Crystal	Space group	System	Functional	Remark	Result	experimental value
RhAuSn2	P-3m1	-	PET-OMAD-S (machine-learned potential)	-	elastic tensor component C44 49.70 GPa; Voigt-Reuss-Hill Poisson ratio ν_VRH 0.356; polycrystalline longitudinal sound velocity 3.800 km s⁻¹; transverse elastic wave velocity in the polycrystal 1.798 km s⁻¹; elastic Debye temperature θ_D 220.8 K	-
monoclinic bismuth trioxide	-	Bi-site Pb (Pb(Bi)), 4e (0.02, 0.18, 0.36)	DD-RSH-CAM	-	(+1/-1) transition level above the valence band 1.32 eV; (+1/-1) transition level below the conduction band 2.57 eV	-
ZnIn2ZrN4	I-4	-	DFT-HSE06	-	volume per atom 14.6 Å³ per atom	-
interface between crystalline HfWN2 and ZrO2	-	-	r²SCAN with HSE06 band edges	a learned potential made the glass; doubtful	hole barrier height 3.583 eV	-
YScCS	P63mc	-	DFT-r2SCAN	-	η_Q(C) 0.00; main component V_zz of the EFG tensor at S 1.72 ×10²¹ V/m²; η_Q(S) 0.00; S quadrupolar coupling magnitude 2.88 MHz; highest pure quadrupole resonance frequency of sulfur 1.44 MHz	-
Ba6MoWO12	R-3	-	DFT-r2SCAN	-	computed minimum direct band gap 2.946 eV	-
ZrFeSi	P4/nmm	-	MACE-MPA-0 (machine-learned potential)	doubtful: it relaxed to a cell whose proportions differ from the given one's by over 8%	bulk modulus K 172 GPa	-
rutile stannic oxide	-	S interstitial migration, charge state +2	RPA+ on r²SCAN's orbitals	this method missed its lab check	activation energy for migration along [0 0 1] 1.25 eV	-
Ti5Cr7	P-3m1	-	DFT-r2SCAN	-	plasma frequency 2.89 eV; Fermi-surface rms average of v_F 2.41 ×10⁵ m/s; figure of merit ρ_0λ 16.2 ×10⁻¹⁶ Ω m²; smallest principal plasma frequency 1.67 eV; maximum Drude plasma frequency 3.34 eV; resistivity × MFP along the best axis 12.6 ×10⁻¹⁶ Ω m²	-
MgNiFe4O8	C2/m	at 600 K	r²SCAN+U	-	cutoff frequency for 50% of the phonon heat transport 77 1/cm; cutoff frequency for 90% of the phonon heat transport 205 1/cm	-
monoclinic zirconium oxide	-	-	DFT-HSE06	-	computed smallest direct gap 5.34 eV	smallest direct gap 5.3 eV (monoclinic, electron energy loss spectroscopy)
Ca3Au4Al4	Immm	-	DFT-r2SCAN	-	volume per atom 20.5 Å³ per atom	-
Cu2CdSnTe3S	Cm	-	r²SCAN+rVV10	-	net spin moment 0.00 μB per atom	-
EuBi3O4Cl4	Pmm2	-	r²SCAN+rVV10	-	convex hull distance ΔE_hull 0.0 meV/atom; cohesive energy 4.11 eV atom⁻¹; density ρ 7.43 g/cm³; formation energy per atom including spin-orbit coupling -1.774 eV atom⁻¹	-
BaPaO3	Pm-3m	-	DFT-r2SCAN	the crystal is unstable	energy released on reaction with solid magnesium 0.18 eV per Mg atom	-
robinsonite (Pb4Sb6S13)	-	-	DFT-HSE06	-	computed E_g 1.46 eV	-